First-principles data

Crystal & Symmetry & System & Theory & Result & experiment \\
\hline
Cd2SSe & I-42d & - & B3LYP+SOC & calculated electronic band gap 1.77 eV & - \\
Cs2RbUBr8 & P2/m & - & r²SCAN+rVV10 & effective DOS N$_v$ (T = 300 K) 2.7e+20 cm⁻³; spacing between the uppermost valence band and the next one of like spin 0.33 eV; magnitude of the VBM offset between spin channels 0.01 eV & - \\
1T-HfSe$_2$ & P$\bar{3}$m1 & - & r²SCAN and r²SCAN+rVV10 & high-frequency dielectric constant ε$_∞$ 9.49; ionic permittivity 21.8; refractive index (RI) 3.08; birefringence Δn 0.942; reflectivity below the band gap 0.260; electronic part of the polarisability (α$_{el}$) 13.3 Å³ per formula unit & electronic permittivity 8.05 (CdI2 type, in the basal plane, 298 K, infrared reflectance), refractive index 2.84 (at 589 nm, only one index listed) \\
Dy$_5$GeSe$_4$ & I4/m & - & r²SCAN+rVV10 & ΔH$_f$ -1.95 eV per atom & - \\
Eu$_3$Ga$_5$ & Cmcm & - & r2SCAN meta-GGA & net magnetization 0.00 μB per atom & - \\
YMg$_{15}$ & P$\bar{6}$m2 & - & r2SCAN meta-GGA & bulk modulus 40 GPa & - \\
Cu2As2O7 & C2/m & -1.6% uniaxial strain along [001] & r2SCAN meta-GGA & net magnetization 0.18 μB per atom & - \\
CsCl-type PrCd & - & - & r2SCAN meta-GGA & dip position in the reflection spectrum 460 nm; R$_{min}$ at the reflectivity dip 48 % & - \\
BaLaAgSe$_2$S & Cmcm & T = 300 K & r²SCAN+rVV10 & lattice thermal conductivity along the a axis within a single 100 nm grain 2.0 W/(m·K); κ$_L$ along b in a single 100 nm grain 0.90 W/(m·K); κ$_L$ ∥ c (within one 100 nm grain) 1.5 W/(m·K) & - \\
Cs$_2$Cu(SeO$_4$)$_2$·4H$_2$O & P2$_1$/c & - & HSE06 hybrid DFT & calculated E$_g$^dir 4.81 eV & - \\
Eu$_3$(BO$_3$)$_2$ & C2/c & - & r2SCAN meta-GGA & mean atomic volume 13.5 Å³ per atom & Eu3(BO3)2 (R-3c): volume 13.54 Å³/atom (diffraction) \\
Mg2Pt5 & Ibam & - & r2SCAN meta-GGA & ρ 14.94 g/cc; ΔE vs. competing phases 170 meV per atom; cohesive energy E$_c$ 5.04 eV per atom; electronic density of states at the Fermi level N(E$_F$) 0.65 per eV per atom & - \\
CsCl-type CsI & Pm$\bar{3}$m & - & HSE06+D3 & bulk modulus 14 GPa & bulk modulus 12.4 GPa (298 K, adiabatic) \\
CuCr$_3$(PO$_4$)$_4$ & Pm & - & r²SCAN+U & electric field gradient V$_{zz}$ at Cu 20.2 ×10²¹ V/m²; η$_Q$(Cu) 0.25; magnitude of e²qQ/h at the Cu site 108 MHz; highest Cu NQR frequency 54.3 MHz & - \\
NaEuPt2P2 & P63/mmc & 151Eu Mössbauer spectrum & r2SCAN meta-GGA & isomer shift at Eu nuclei (EuF$_3$ standard) -7.7 mm/s; quadrupolar coupling constant at the Eu nucleus -3.12 mm/s; electric field gradient V$_{zz}$ at Eu -2.49 ×10²¹ V/m²; η$_Q$(Eu) 0.00 & - \\
Er$_3$Pd$_2$CuIn$_3$ & P$\bar{6}$2m & - & r²SCAN with the coupling to phonons & Sommerfeld coefficient γ (r2SCAN, SOC-corrected where applicable) 19.82 mJ/(mol K²) & - \\